[r2SCAN meta-GGA] Pd2Te2Se (P21/m, #11): L* value = 84, a* value = 0.00, CIE b* = 5, CIELAB chroma C* = 5
[r2SCAN meta-GGA] Al2B3P4As (R3m, #160), (11-20) surface, 6.9 Å film: E_vac − E_VBM = 5.60 eV
[r2SCAN meta-GGA] AgPdF4 (I4/mcm): Drude plasma frequency = 0.73 eV, root mean square (RMS) electron velocity on the Fermi surface = 0.75 ×10⁵ m/s, ρλ = 75.4 ×10⁻¹⁶ Ω m², smallest principal plasma frequency = 0.63 eV, plasma frequency along the direction where it is highest = 0.89 eV, resistivity × MFP along the best axis = 54.6 ×10⁻¹⁶ Ω m²
[r2SCAN meta-GGA] ThNi4Cd (F-43m, #216): DOS at the Fermi level = 0.40 per eV per atom
[MGGAC] TaTiCo6 (I4mm), 1 + 1 superlattice (remark: doubtful): total magnetic moment per atom = 0.74 μB/atom
[an estimate of Ce³⁺'s light (PBEsol ΔSCF and a learned potential's force constants, scaled to measurement)] LiSrAlN2 (P21/c, #14): est. Ce(III) 5d-to-4f transition energy in emission = 1.85 eV
[r2SCAN meta-GGA] MoNiIr2 (I4/mmm, #139): Vzz at the Mo nucleus = -1.74 ×10²¹ V/m², EFG asymmetry (Mo) = 0.00, abs(CQ) for Mo = 0.926 MHz, highest Mo NQR frequency = 0.278 MHz, Vzz at the Ni nucleus = -0.60 ×10²¹ V/m², EFG asymmetry (Ni) = 0.00
[r2SCAN meta-GGA] LaPd6Sn (P4/mmm, #123): incompressibility = 136 GPa
[HSE06 hybrid DFT] CsLiUTe3 (Cmcm, #63): theoretical band gap = 1.51 eV
[r2SCAN+rVV10] AgSbO(SeO3)2 (Cmcm, #63) (remark: has imaginary modes): minimum phonon frequency (negative if imaginary) = -66 cm⁻¹, phonon cutoff frequency = 879 cm⁻¹, maximum longitudinal phonon frequency at the Gamma point = 879 cm⁻¹
[HSE06 with spin–orbit coupling] GaAs0.625Sb0.375/GaAs heterojunction on GaAs(001): conduction band step from the first layer to the second layer = -0.101 eV, valence band step from the second layer to the first layer = 0.547 eV, theoretical band gap Eg of the first layer = 0.859 eV, theoretical band gap Eg of the second layer = 1.304 eV
[r2SCAN+rVV10] RbPaS2 (R-3m, #166): N(EF) including spin-orbit coupling = 0.70 per eV per atom
[HSE06 hybrid DFT] HgUBr3 (R-3, #148): theoretical min. direct gap = 2.56 eV
[r2SCAN meta-GGA] Sr2Pt5Au5 (Pmmm): average interband contribution to Im(ε) in the 800–2500 nm range = 27
[the study of a defect (r2SCAN, against HSE06's band edges)] Ag6GeO4(SO4) (I41/amd, #141), Co on the Ge site (CoGe): ΔEf of the defect at midgap under optimal growth conditions for its formation = 1.15 eV, ΔHf of the defect at EF = E_VBM + Eg/2 on its energetically preferred site, in its most favorable growth limit = 1.15 eV
[r2SCAN meta-GGA] Hf5Co4Zn (P4/mmm, #123): total magnetic moment per atom = 0.00 μB/atom
[HISS] Sr2NbO4 (I4/mmm, #139), at 5 GPa: frequency of the lowest Γ-point optical mode (negative values denote imaginary frequencies) = 104.8 cm⁻¹
[DFT (PBEsol)] Ga3BP4 (Pmm2, #25): frequency of the lowest Γ-point optical mode (negative values denote imaginary frequencies) = 92.72 cm⁻¹
[r2SCAN meta-GGA] Gd2ReC2 (Pnma, #62): band center ε_2p − EF of occupied C states = -3.36 eV
[r2SCAN shifted to the HSE06 gap] CaDyCuSe3 (Cmcm, #63): refractive index extrapolated to infinite wavelength = 2.62, electronic dielectric constant = 6.86, optical constant n at 589 nm = 2.86, double refraction at long wavelengths = 0.057, birefringence at 589 nm = 0.073, direct absorption onset at α = 1 μm⁻¹ = 2.48 eV
[HSE06 hybrid DFT] Sn5O2(PO4)2 (P-1): theoretical min. direct gap = 3.54 eV, theoretical fundamental gap including spin–orbit effects = 3.53 eV
[r2SCAN meta-GGA] CdIn2GeN4 (I-42m, #121): Pugh ratio (K/G) = 2.37, longitudinal speed of sound = 5.86 km/s, transverse acoustic velocity = 3.04 km/s, Debye velocity = 3.41 km/s, Debye temperature (ΘD) = 418 K, amorphous limit of the lattice thermal conductivity = 1.1 W/(m·K)
[r2SCAN meta-GGA] BiNiIO6 (P-31c, #163): phonon cutoff frequency = 715 cm⁻¹, average phonon frequency = 351 cm⁻¹, Debye temperature from the mean phonon frequency = 674 K, widest gap in the phonon density of states = 24 cm⁻¹, zero-point energy (ZPE) = 65.3 meV per atom, isochoric specific heat capacity (298 K) = 0.351 J g⁻¹ K⁻¹
[r2SCAN meta-GGA] CsY2F7 (Cmmm, #65): incompressibility = 65 GPa